With r2SCAN+D3(BJ), we obtain for K2ThCu2S4 (space group C2/m, no. 12) a calculated minimum direct band gap of 1.247 eV. As measured, K2ThCu2S4 (C2/m) has a band gap of 2.17 eV (optical measurement).